DFT results

Experimentally, LuRu3B2 (P6/mmm) has a Sommerfeld coefficient of 15.18 mJ/(mol K²) (from the normal state's specific heat, on a polycrystal). LuRu3B2 in P6/mmm was studied in PBEsol+DMFT, where its Sommerfeld coefficient equals 9.324 mJ/(mol K²).
melt-quenched amorphous Al0.71Mg0.29O1.355 was studied in r2SCAN+rVV10 (remark: a learned potential made the glass), where its vibrational entropy S_vib at room temperature equals 1.66 k_B per atom and its zero-point energy per atom equals 86.9 meV/atom.
MnNiRhAl in F-43m was studied in r2SCAN, where its E above hull equals 51 meV/atom, its cohesive energy E_c equals 4.91 eV atom⁻¹, its total density of states (TDOS) at E_F equals 0.25 per eV per atom, its unrenormalized Sommerfeld coefficient γ_0 equals 2.36 mJ/(mol K²) and its crystal density equals 7.83 g cm⁻³.
cubic Nb3W5 intermetallic in Im-3m (at the lattice parameters of V3W5) was studied in PBEsol+DMFT, where its Sommerfeld coefficient equals 8.368 mJ/(mol K²).